[PBE+D3(BJ)] ordered Sb2Se1.5Te1.5 (space group Pm, No. 6), sheet, 1-layer slab: cleaving energy = 0.6 J m-2
[r²SCAN] Ba2CuRuO6 (space group I4/mmm): largest site-resolved magnetic moment = 1.05 Bohr magnetons, magnetization = 0.00 T, absolute value of the spin polarization at EF = 0.0 %, ferromagnetic stabilization energy relative to the lowest competing magnetic order = -2 meV per magnetic atom
[r²SCAN] Rb2Al2O(BO3)2 (space group P-31c, No. 163): mean atomic volume = 15 Å3/atom; vs experiment: Rb2Al2O(BO3)2 (P21/c): volume = 14.91 Å³/atom (293 K, diffraction)
[r²SCAN+U] Mn2VCl6 (space group P-31m, No. 162): mean atomic volume = 22 Å3/atom